{"compound": "Si4GeSn3", "space_group": "No. 25", "system": "biaxial ε∥ = +0.8%, (010) plane", "method": "rVV10", "volume [Å³/atom]": 27.1}
{"compound": "c-Zr3N4", "system": "biaxial ε∥ = -0.5%, (110) plane", "method": "r2SCAN+D3(BJ)", "volume [Å³/atom]": 10.9, "experimental value": "unstrained Zr3N4 (I-43d): volume 10.94 Å³/atom (diffraction)"}
{"compound": "Ba2SrIn2 intermetallic", "space_group": "No. 164", "method": "DFT-r2SCAN", "volume [Å³/atom]": 43.1}
{"compound": "ScTiIn intermetallic", "space_group": "No. 63", "method": "DFT-r2SCAN", "volume [Å³/atom]": 20.9}
{"compound": "lithium sodium chloride (LiNaCl2)", "space_group": "No. 122", "method": "DFT-PBEsol", "volume [Å³/atom]": 24.2}
{"compound": "Mg3Zr2TiPd6 intermetallic", "space_group": "No. 71", "method": "BEEF-vdW", "volume [Å³/atom]": 17.4}
{"compound": "L21 AlTiFe2", "method": "DFT-r2SCAN", "volume [Å³/atom]": 12.1}
{"compound": "Ta2IrAl3", "space_group": "P63/mmc", "method": "DFT-r2SCAN", "volume [Å³/atom]": 15.2}
{"compound": "VMn2Co5 intermetallic", "space_group": "No. 139", "method": "DFT-r2SCAN", "volume [Å³/atom]": 11.8}
{"compound": "spinel ZnFe2O4", "space_group": "Fd-3m", "method": "r2SCAN+U", "volume [Å³/atom]": 10.8, "experimental value": "volume 10.74 Å³/atom (diffraction)"}
{"compound": "CaV3O8", "space_group": "C2/m", "method": "r2SCAN+U", "volume [Å³/atom]": 13.3}
{"compound": "magnesium titanium oxide (MgTi2O4)", "space_group": "No. 88", "method": "r2SCAN+U", "volume [Å³/atom]": 11.2}
{"compound": "alpha-VIr", "space_group": "Cmmm", "method": "revTPSS", "volume [Å³/atom]": 13.4, "experimental value": "volume 13.67 Å³/atom (diffraction)"}
{"compound": "V3Pd2Pt intermetallic", "space_group": "No. 123", "system": "uniaxial strain ∥ [110]: +1.6%", "method": "DFT-r2SCAN", "volume [Å³/atom]": 14.0}
{"compound": "Mg2RhAl intermetallic", "space_group": "No. 194", "method": "TPSS", "volume [Å³/atom]": 17.6}
{"compound": "SnAu2BaSeS3", "space_group": "No. 1", "method": "r2SCAN+rVV10", "volume [Å³/atom]": 26.7}